Calculated properties

Compound; Space group; Case; observed; Method; Remark; Result
BN; No. 42; electron transport; -; HSE06 with spin–orbit coupling; -; "thermopower at room temperature for a doping level of 1e+18 cm⁻³ -446 μV K⁻¹; thermopower at room temperature for a doping level of 1e+19 cm⁻³ -253 μV K⁻¹; thermopower at room temperature for a doping level of 1e+20 cm⁻³ -92 μV K⁻¹; thermopower at room temperature for a doping level of 1e+21 cm⁻³ -24 μV K⁻¹"
CaCu2Sn2(100) surface; No. 12; outermost layer a half layer of Ca, subsurface Sn; -; r2SCAN; -; displacement of surface calcium atoms away from the middle of the slab -0.51 angstrom
MnH2C6O4S; No. 15; -; -; r2SCAN+rVV10; -; "energy above the hull (EAH) 200 meV atom⁻¹; cohesive energy (E_coh) 5.58 eV per atom; density 2.20 g/cm³"
chalcopyrite AgInSe2; -; -; -; r2SCAN+rVV10; -; "F_vib including zero-point energy at 50 K 21 meV atom⁻¹; F_vib including zero-point energy at 100 K 13 meV atom⁻¹; F_vib including zero-point energy at 200 K -17 meV atom⁻¹; F_vib including zero-point energy at 298 K -57 meV atom⁻¹; F_vib including zero-point energy at 600 K -226 meV atom⁻¹; F_vib including zero-point energy at 1000 K -509 meV atom⁻¹"
Pd4Sc3Zn2; No. 12; -; -; r2SCAN; -; elastic modulus c46 3.8 GPa
Cd2Cr3O8; No. 2; -; -; r2SCAN+U shifted to the HSE06 gap; -; "long-wavelength refractive index 2.44; high-frequency dielectric constant ε∞ 5.96; RI at 589 nm 3.05; birefringence Δn at long wavelengths 0.441; birefringence at a wavelength of 589 nm 1.076; photon energy at which the direct absorption coefficient reaches 1 μm⁻¹ 2.03 eV"
amorphous ZrO2; -; -; -; r2SCAN+rVV10; a learned potential made the glass; density 5.51 g/cm³
magnesite (CMgO3); No. 167; N-on-O substitution (N_O); -; r2SCAN with HSE06 band edges; further charges may be stable; "ZPL of the conduction-band-to-defect transition (initial charge state 0) 3.58 eV; Franck–Condon shift for electron capture at charge 0 1.38 eV; average phonon energy for electron capture in charge state 0 112 meV; lower limit on the Huang–Rhys factor for electron capture by a center of charge 0 12.4; classical barrier for nonradiative electron capture in the 0 charge state 0.88 eV; Eem (radiative e⁻ capture, initial charge 0) 2.20 eV"
amorphous Si oxynitride with 35% N; -; -; -; r2SCAN+rVV10; "a learned potential made the glass; this method failed its lab check; its conductivities tend to be low"; thermal conductivity at 600 K from Allen-Feldman theory 1.29 W/(m·K)
CrLaO6W; No. 163; -; -; r2SCAN+U and HSE06; -; low-frequency dielectric constant 28
Na2Ba3Sr3Ca2B6N12; P-1; (01-1) surface; -; r2SCAN; -; specific surface energy 0.8 J/m2
CuGa2; I4/mcm; -; -; r2SCAN; -; heat of formation 0.0 eV per atom
RbKAgBi; Amm2; -; -; r2SCAN+rVV10; -; "energy above the hull (EAH) 5 meV atom⁻¹; cohesive energy (E_coh) 2.25 eV per atom; density 4.99 g/cm³; DFT+SOC formation energy -0.375 eV per atom"
InV(BF4)F2; P1; -; -; HSE06; -; maximum magnitude of the atomic-sphere moment μ(V) 2.19 Bohr magnetons
CaFe3O(PO4)3; P21/m; -; -; r2SCAN+U and HSE06; -; low-frequency dielectric constant 10
Cu2GeO4; No. 15; +2.4% uniaxial strain along [100], other dimensions held; Cu2GeO4 (I41/amd): ordered moment = 0.89 μB (for Cu, roughly, at 2 K, by neutron diffraction, on a powder); LDA; -; largest on-site spin moment 0.000 Bohr magnetons
InSi2P; P21/m; -; -; r2SCAN+rVV10; -; magnetic moment 0.0 μ_B/atom
C4Hf5O; No. 12; -; -; r2SCAN; -; "spread of SC gap Δ(k) over the FS, r2SCAN 84 %; clean-limit coherence length (r2SCAN) 732 nm; r2SCAN London penetration depth λL in the clean limit 46 nm; λ⟨ω²⟩ (r2SCAN) 973 meV²; electron-phonon-coupling-weighted log-average phonon energy 32.9 meV"
CdTe2Zn; No. 8; electron transport; -; r2SCAN with spin–orbit coupling; -; "thermopower at 900 K for a doping level of 1e+18 cm⁻³ -363 μV K⁻¹; thermopower at 900 K for a doping level of 1e+19 cm⁻³ -182 μV K⁻¹; thermopower at 900 K for a doping level of 1e+20 cm⁻³ -87 μV K⁻¹"
Ag2InMg3; No. 123; -; -; r2SCAN; -; "mean atoms-in-molecules (AIM) basin volume for Mg 6.7 Å3; mean atoms-in-molecules (AIM) basin volume for Ag 30.9 Å3; mean atoms-in-molecules (AIM) basin volume for In 35.2 Å3"
AlEr2Ni2; No. 71; -; -; r2SCAN; -; "absorptive part of the interband relative permittivity at 0.5 eV 69; absorptive part of the interband relative permittivity at 0.75 eV 46; absorptive part of the interband relative permittivity at 1 eV 35; absorptive part of the interband relative permittivity at 1.25 eV 28; absorptive part of the interband relative permittivity at 1.5 eV 21; absorptive part of the interband relative permittivity at 2 eV 18"
Cu3Fe2MgO8; No. 166; at 600 K; -; r2SCAN+U; -; "force from third-order IFCs as % of that from second-order IFCs at classical thermal displacements 28; percentage of the inverse lifetime of heat-carrying phonons due to four-phonon collisions 9; Wigner coherence term as a percentage of total κL 16"
CuPt2Sc4; No. 166; -; -; r2SCAN; -; "elastic modulus c11 154 GPa; elastic modulus c12 98.7 GPa; elastic modulus c13 84.5 GPa; elastic modulus c33 156 GPa; elastic modulus c44 41.0 GPa; elastic modulus c14 -1.7 GPa"
Y3Al2Ge2; Immm; -; -; r2SCAN; -; "aluminum electric field gradient (Vzz) 1.17 ×10²¹ V/m²; aluminum electric field gradient (EFG) asymmetry parameter 0.01; Al NQCC (absolute value) 4.16 MHz; highest zero-field quadrupole resonance frequency of the Al nuclei 1.25 MHz; germanium electric field gradient (Vzz) 4.65 ×10²¹ V/m²; germanium electric field gradient (EFG) asymmetry parameter 0.51"